Simulation summary

r²SCAN gives orthorhombic antimony trioxide (Pccn) a mean atomic volume of 17.1 Å³/atom. When it is measured, the volume is 16.56 Å³/atom (diffraction).
PET-OMAD-S (machine-learned potential) predicts that tetragonal Sc6Os3RuAu2 (I4mm) has a bulk elastic modulus of 139 GPa.